| Compound | Symmetry | System | lab value | Theory | Remark | Result |
|---|---|---|---|---|---|---|
| Cs2Rb3InCl6 | C2/m | - | - | r2SCAN+rVV10 | - | calculated least direct gap 3.90 eV |
| Sr2Ca(AsO4)2 | R-3m | n-type carriers | - | r2SCAN + spin-orbit coupling | - | Seebeck coefficient at 600 K (doping 1e+18 per cm³) -476 μV/K; Seebeck coefficient at 600 K (doping 1e+19 per cm³) -281 μV/K; Seebeck coefficient at 600 K (doping 1e+20 per cm³) -112 μV/K |
| MgCdO2 | R3m | Mg vacancy | - | r2SCAN with HSE06 band edges | - | transition level above valence band (+2/+1) 0.25 eV; transition level below conduction band (+2/+1) 1.92 eV; transition level above valence band (-1/-2) 1.61 eV; transition level below conduction band (-1/-2) 0.56 eV |
| MgZrN2 | Fd-3m | - | - | r2SCAN meta-GGA | - | shear modulus 132 GPa; Young's modulus 322 GPa |
| Pd6Pt2Ge | P-1 | - | - | r2SCAN meta-GGA | - | nearest neighbours (Pd–Ge) 2.64 Å; nearest neighbours (Pt–Ge) 2.64 Å; nearest neighbours (Pd–Pt) 2.71 Å |
| Fe5Sn7 | I4mm | - | - | r2SCAN meta-GGA | - | density 7.88 g/cm³ |
| Ta3O6N | Cm | Ru_Ta | - | the study of a defect in DD-RSH-CAM (with r2SCAN's lattice and size correction) | - | defect's donor level by DD-RSH-CAM, below the conduction-band bottom 2.77 eV; defect's acceptor level by DD-RSH-CAM, above the valence-band top 1.88 eV; defect's deepest level by DD-RSH-CAM, from the nearer band edge 1.88 eV |
| O0.7143Ta0.2857 glass | - | Ni_i, site average | - | r2SCAN meta-GGA | the same calculation in HSE06 failed its lab check; a learned potential made the glass | transition level above valence band (+3/+2) 0.52 eV; transition level above valence band (+2/+1) 2.45 eV; transition level above valence band (+1/0) 3.28 eV |
| CsAgPaSe4 | P21/m | - | - | r2SCAN+rVV10 | - | formation energy -1.2 eV per atom |
| Y2ZrNi9 | R-3m | - | - | r2SCAN meta-GGA | - | states at the Fermi level per eV per atom of its element (Y 4d) 0.38; states at the Fermi level per eV per atom of its element (Zr 4d) 0.67; states at the Fermi level per eV per atom of its element (Ni 3d) 0.89 |
| ZnGaAlSe4 | I-4 | - | - | r2SCAN meta-GGA | - | elastic constant (C16) 0.9 GPa |
| Li2NdTmSe4 | P2/m | - | - | r2SCAN meta-GGA | - | electron density of states mass 0.81 m_e; effective density of conduction states at 300 K 1.8e+19 per cm³; distance to the next conduction band 0.07 eV; hole mass 0.77 m_e; hole density of states mass 2.0 m_e; effective density of valence states at 300 K 7e+19 per cm³ |
| SnS | Cmc21 | - | SnS (Pnma): shear modulus = 14.5 GPa (ultrasonic pulse echo), Young's modulus = 39.6 GPa (ultrasonic pulse echo), Poisson's ratio = 0.37 (ultrasonic pulse echo), bulk modulus = 36.6 GPa (synchrotron powder XRD under pressure); SnS (herzenbergite, Pnma): density = 5.22 g/cm³ | r2SCAN+rVV10 | - | shear modulus 20.9 GPa; Young's modulus 50.7 GPa; Poisson ratio 0.21; density 5.07 g/cm³; hydrostatic bulk modulus 26.5 GPa; universal anisotropy index 1.4 |
| KCuZrSe3 | Cmcm | V_Se, 8f position, fractional coordinates 0, 0.38, 0.55, synthesis conditions most favouring the defect | - | r2SCAN with HSE06 band edges | further charges may be stable | formation energy with Fermi level in mid gap 1.34 eV |
| β-Sn | I41/amd | biaxially strained by -1% in the (110) plane | - | GFN1-xTB (tight binding) | - | lowest optical phonon at the zone centre (negative if imaginary) -56.27 cm⁻¹ |
| Gd3WO6(BO3) | P63 | - | - | r2SCAN meta-GGA | the magnetic order is undecided | magnetic moment 0.5 μB per atom |
| VSi2 | Fm-3m | - | VSi2 (P6422): volume = 12.82 Å³/atom (diffraction) | mBEEF | - | volume 15 Å³ per atom |
| tungstenite (WS2) | P63/mmc | Al_i | - | HSE06 hybrid DFT | further charges may be stable | transition level above valence band (+3/+2) 0.06 eV; transition level below conduction band (+3/+2) 1.53 eV; transition level above valence band (+2/+1) 0.40 eV; transition level below conduction band (+2/+1) 1.19 eV; transition level above valence band (+1/0) 1.51 eV; transition level below conduction band (+1/0) 0.08 eV |
| Mo2TcSi | P42/mmc | (100) slab | - | r2SCAN meta-GGA | - | surface energy 2.5 J/m² |
| Mo2C | Pnnm | - | - | r2SCAN meta-GGA | - | permittivity at 633 nm (ε1) -1.5; permittivity at 633 nm (ε2) 23 |
| AgBiSBr2 | Cmcm | - | - | r2SCAN+rVV10 | - | elastic constant (C44) 17.3 GPa; elastic constant (C55) 13.1 GPa; elastic constant (C66) 22.0 GPa |
| HfNiSi3 | Cmmm | - | - | r2SCAN meta-GGA | - | bulk modulus 161 GPa |
| Hf2Ti2Cu3 | P3m1 | - | - | PET-MAD-S 1.6 (machine-learned potential) | - | lowest optical phonon at the zone centre (negative if imaginary) 98.99 cm⁻¹ |
| Mn2Ga2S5 | P-3m1 | - | - | r2SCAN+rVV10 | - | largest atomic moment 4.26 μB; magnetisation 0.00 T; lead of parallel spins over the best other order -61 meV per magnetic atom |
| ordered Cs0.5Li0.5NH2 | P6222 | - | - | r2SCAN meta-GGA | - | powder d 0.00 pm/V; largest d with pump and harmonic polarised alike 0.00 pm/V |
| La3Au2Ag3 | P31m | Cu substituting for Au, 1 in 6 | - | r2SCAN meta-GGA | - | substitution energy 1.4 eV |
| La2Te | I4/mmm | - | - | r2SCAN+rVV10 | - | unscreened plasma energy of free electrons 3.52 eV; least unscreened plasma energy over polarisations 2.14 eV; lowest plasmon 11.91 eV; plasmonic quality −ε1/ε2 at 633 nm 0.56; sunlight absorbed by an opaque piece 42 %; daylight through a 10 nm film 43 % |
| monoclinic MoO2 | P21/c | - | - | r2SCAN0 | in its own antiferromagnetic order | magnetic moment 0.0 μB per atom |
| SrBAsO5 | P3121 | - | - | r2SCAN meta-GGA | - | mean Bader charge (Sr) 1.71 e; mean Bader charge (B) 2.44 e; mean Bader charge (As) 2.83 e; mean Bader charge (O) -1.40 e |
| BaIr | P63/mmc | - | - | GGA-PBEsol | - | resistivity times mean free path, ρλ (along c) 7.245 10⁻¹⁶ Ω m² |
| ScI3 | R-3 | Al_Sc | - | HSE06 hybrid DFT | - | transition level above valence band (0/-1) 2.94 eV; transition level below conduction band (0/-1) 0.10 eV |
| SrCa2 | Immm | - | - | r2SCAN meta-GGA | - | root-mean-square Fermi velocity 4.48 10⁵ m/s; plasma frequency along a 3.56 eV; plasma frequency along b 3.58 eV; plasma frequency along c 3.87 eV |